DFT results

| Compound | Space group | System | Functional | Volume per atom [Å³ per atom] | experiment |
|---|---|---|---|---|---|
| ErTlSeTe | R3m | - | MACE-MPA-0 (machine-learned potential) | 32.0 | - |
| Cs2KFe2S4 | C2/m | - | r²SCAN | 30.3 | - |
| Ti4NiBi2 | I4/mcm | - | r²SCAN+rVV10 | 19.1 | - |
| Mg2Si | Fm-3m | - | HSE06 | 21.2 | volume = 21.22 Å³/atom (diffraction) |
| UTa4N4 | I4/m | - | r²SCAN | 12.6 | - |
| Ti2AlC MAX phase | - | +1% biaxial strain in the (0001) plane | PBEsol | 13.8 | - |
| chalcopyrite ZnSnAs2 | - | - | LDA | 24.6 | volume = 25.04 Å³/atom (diffraction) |
| Li2CN2 | I4/mmm | - | PBEsol | 11.6 | volume = 11.78 Å³/atom (diffraction) |
| Rb2PuCl6 | P6_3mc | - | r²SCAN+rVV10 | 29.6 | volume = 31.11 Å³/atom (diffraction) |
| zinc blende GaSb | - | at 2 GPa | PBE | 28.8 | - |
| Sc4Ni3Be3Si2 | Amm2 | - | PBE | 13.6 | - |
| KAg2As | P4/nmm | - | r²SCAN | 27.2 | - |
| Ba2BeP2 | Ibam | - | r²SCAN+rVV10 | 26.4 | - |
| PbBr2 | I4_1/amd | - | r²SCAN | 40.3 | PbBr2 (Pnma): volume = 30.34 Å³/atom (diffraction) |
| Rb2KZn2F7 | I4/mmm | - | r²SCAN+rVV10 | 14.9 | - |
| GaAl2Sb3 | I-4m2 | - | PET-OMAD-S (machine-learned potential) | 28.9 | - |
| Y3TiSb5 | P6_3/mcm | - | r²SCAN+rVV10 | 25.0 | - |
| ordered NbAs1.5P0.5 | Cm | - | PBEsol | 17.1 | - |
| KN3 | R-3m | - | SevenNet-l3i5+D3(BJ) (machine-learned potential) | 20.7 | KN3 (I4/mcm): volume = 16.62 Å³/atom (diffraction) |
| LiV2F7 | C222_1 | - | r²SCAN+rVV10 | 10.8 | - |
| CaVO3Cl | Pnma | - | r²SCAN | 17.5 | - |
| CuAlTe2 | R-3m | - | PBEsol | 28.0 | - |
| SrScF5 | Cmcm | - | r²SCAN+rVV10 | 15.9 | - |
| InTe | R3m | - | r²SCAN | 37.5 | InTe (Fm-3m): volume = 29.22 Å³/atom (diffraction) |